Computed values

Compound & Space group & Case & measured & Theory & Remark & Calculated energy band gap [eV] \\
\hline
TlLaSe$_2$ & R$\bar{3}$m & - & - & hybrid DFT (HSE06) & - & 2.20 \\
SbGaSe$_2$Te & Pm & - & - & v2-sregTM & - & 0.52 \\
CuMg$_2$Ta$_2$O$_8$ & C2/c & - & - & DFT (r2SCAN) & - & 0.94 \\
Y$_2$GaAlN$_4$ & P3m1 & - & - & hybrid DFT (HSE06) & - & 2.57 \\
NbNiSe$_2$ & P2$_1$/c & - & - & r2SCAN+rVV10 & - & 0.00 \\
ScRhAu & P63/mmc & - & - & DFT (r2SCAN) & - & 0.00 \\
Y$_2$Pt$_5$Cu$_2$Ga & P4/mbm & - & - & DFT (r2SCAN) & - & 0.00 \\
tetragonal RbK₂ReO₄ (rubidium potassium rhenium oxide) & I-4 & -1.6% (001) biaxial strain & - & LC-ωPBE & - & 9.10 \\
VMnFeGa & P4$_2$22 & - & - & PBEsol+DMFT & - & 0.00 \\
NaLa$_2$PaN$_4$ & Fmm2 & - & - & hybrid DFT (HSE06) & - & 1.10 \\
Cd$_4$BeSeTe$_4$ & I$\bar{4}$m2 & - & - & hybrid DFT (HSE06) & - & 1.62 \\
InAl3N2As2 & Cm & - & - & SCAN+rVV10 & - & 0.00 \\
Ti$_2$RhIrSb$_2$ & Pm & - & - & hybrid DFT (HSE06) & - & 1.59 \\
CoFe & Pnma & - & CoFe (phase not stated): band gap = 0 eV (metallic, no gap) & hybrid DFT (HSE06) & - & 0.00 \\
trirutile nickel(II) antimonate & - & - & NiSb2O6 (tetragonal trirutile, P42/mnm): band gap = 3.2 eV (powder, nanostructure, UV-vis absorption) & GW (G0W0 from r2SCAN) & - & 2.23 \\
dicalcium diarsenate & P$\bar{1}$ & - & - & hybrid DFT (HSE06) & - & 5.45 \\
Ti2Rh6B & Fm-3m & (111) surface, 18.0 Å film & - & hybrid DFT (HSE06) & - & 0.00 \\
distrontium rhodate & I4$_1$/acd & - & - & hybrid DFT (HSE06) & - & 1.24 \\
Hf$_3$TiC$_2$N$_2$ & Pmm2 & - & - & LDA+SOC & - & 0.00 \\
Ba$_2$(C$_3$O$_3$N$_3$)(OCN) & P$\bar{1}$ & - & - & hybrid DFT (HSE06) & - & 5.74 \\
Fr$_2$MgZn$_3$F$_{12}$ & R$\bar{3}$m & - & - & DFT (r2SCAN) & - & 0.00 \\
Ca$_3$SnO & P6$_3$/mmc & - & - & QSGW & - & 1.09 \\
Al$_{2}$GaInN$_{4}$ & #12 & - & - & vdW-DF & - & 2.16 \\
Fe$_2$Ni$_5$Pd$_5$ & Pmmm & 1 + 1 superlattice & - & PBEsol+DMFT & - & 0.00 \\
Hf$_3$Cr$_2$In$_3$ & Immm & spins alternating (110) planes & - & DFT (r2SCAN) & - & 0.00 \\
MgCd$_4$S$_2$Se$_3$ & Imm2 & +1.5% biaxial strain in the (001) plane & - & r2SCAN0 & doubtful: the k-mesh, or the interpolation on it, may be too coarse & 2.86 \\
Sc2SbBi & R-3m & - & - & DFT (LDA) & - & 0.00 \\
Cs$_2$RbTlPd$_2$S$_4$ & Cm & +2.25% shear strain between [001] and [010] & - & r2SCAN+SOC & - & 1.33 \\
LiTaTeO$_6$ & R3 & - & - & DFT (r2SCAN) & - & 3.24 \\
HfZrZnIn & P4mm & - & - & HSE03 & - & 0.00 \\
strontium aluminosilicate & C2/c & - & - & hybrid DFT (HSE06) & - & 6.58 \\
orthorhombic ytterbium orthoaluminate & - & - & optical gap = 5.0 eV (295 K, optical absorption edge) & hybrid DFT (HSE06) & - & 4.58 \\